DFT results

Compound, Space group, System, Theory, Result, measured
Sr4YSc7O16 (strontium yttrium scandium oxide), "Pm, #6", -, r2SCAN+D3(BJ)-ATM, calculated Eg^dir 4.035 eV, -
CaTi2O4-type MgAl2O4, -, under uniaxial strain of +0.5% in the [001] direction, PBEsol, calculated Eg^dir 5.032 eV, -
BaZrO3 (barium zirconium oxide), "R-3, #148", lattice fixed to that of SrZrO3, HSE06, calculated Eg^dir 6.098 eV; isotropic shear modulus μ (Hill approximation) 48.13 GPa; E_VRH 129.0 GPa; elastic stiffness c11 251.7 GPa; elastic stiffness c12 142.0 GPa; elastic stiffness c13 87.52 GPa, "unstrained BaZrO3 (Pm-3m): Young's modulus 240.5 GPa (polycrystal, 96% dense, 298 K); unstrained BaZrO3 (cubic perovskite, Pm-3m): smallest direct gap 4.86 eV (UV-visible transmittance), shear modulus 103 GPa"
MgZnO2 (magnesium zinc oxide), "P-4m2, #115", 4.5 GPa, GW (G₀W₀@r2SCAN), calculated Eg^dir 4.273 eV, "MgZnO2 (alloy, P63mc): band gap 4.5 eV (film)"
ZnCl2, Pnnm, -, PBE0, calculated Eg^dir 5.490 eV, -
YAgSSe, "R-3m, #166", -, PBEsol, calculated Eg^dir 1.546 eV, -
alpha-Bi2SeO5, Aem2, -, HSE06+D3(BJ), calculated Eg^dir 4.116 eV, -
pyrite PtN2, -, under uniaxial strain of +1.5% in the [001] direction, sX-LDA, calculated Eg^dir 1.892 eV, -
K2NiH4 (potassium nickel hydride), "I4/mmm, #139", -, LDA, calculated Eg^dir 1.368 eV, -
HgI, I4/mmm, at 0.5 GPa, HSE06+D3, calculated Eg^dir 2.671 eV; harmonic mean of the directional hole effective masses 0.569 m_0, -
Na2CdSTe, P3m1, +2.25% shear strain between [1-100] and [0001], WC, calculated Eg^dir 1.219 eV, -
Bi2STeCl2, P3m1, -1% uniaxial strain along [0001], LDA, calculated Eg^dir 0.987 eV, -